Computed values

CdGe2ZnO4 (Imm2); HSE06 hybrid DFT; calculated smallest direct gap 2.243 eV
MgGeO3 (P21/m); GW (G0W0@r²SCAN); calculated smallest direct gap 6.522 eV [experimental value: MgGeO3 (Pbca): optical gap = 5.68 eV (polycrystal, 295 K, diffuse reflectance)]
Cs3RbI4 (Cmmm), on the lattice of Cs3RbBr4; DD-r²SCANH; calculated smallest direct gap 6.546 eV
ZnMoO4 (P21/c), -1.5% biaxial strain in the (001) plane, other dimensions held; HISS; calculated smallest direct gap 6.521 eV [experimental value: ZnMoO4 (P2/c): optical gap = 3.17 eV (at an unstated temperature, by optical absorption, on a powder of microcrystals)]
Bi2STeI2 (Pm); HISS+SOC; calculated smallest direct gap 1.237 eV; hole mass (harmonic mean over directions) 1.308 m_e
CdZnS2 (P-4m2), +1.6% biaxial strain in the (110) plane; GW (G0W0@PBE); calculated smallest direct gap 2.251 eV
Ca2AlGaSb2O10 (C2); r²SCAN+D3(BJ); calculated smallest direct gap 3.558 eV
γ-Ge3N4 (Fd-3m), 2.5 GPa; TM; calculated smallest direct gap 2.338 eV